First-principles data

DFT (r2SCAN) predicts that chromium nitride (CrN) (space group Pm-3m, #221) has a V/N of 9.3 A^3/atom. When CrN (Fm-3m) is measured, the volume is 8.92 Å³/atom (diffraction).
r2SCAN+U gives Co(SO4)2 (space group P1, #1) a V/N of 13.5 A^3/atom.
DFT (r2SCAN) gives Zr3B4Se (space group R-3m, #166) a V/N of 12.5 A^3/atom.
DFT (r2SCAN) gives SrMgFe2 (space group Cmcm) a V/N of 24.4 A^3/atom.
hybrid DFT (HSE06) predicts that intermetallic ScMn2Ga4 (space group I4/mmm, #139) (remark: doubtful) has a V/N of 16.8 A^3/atom.
r2SCAN+rVV10 predicts that Pb6Sb2AsI3 (space group C2/m, #12) has a V/N of 34.6 A^3/atom.
r2SCAN+rVV10 gives Mg2SnSiN4 (space group Pc, #7) a V/N of 12.1 A^3/atom.
DFT (r2SCAN) predicts that intermetallic TiNbPd6 (space group P4/mmm, #123) has a V/N of 15.1 A^3/atom.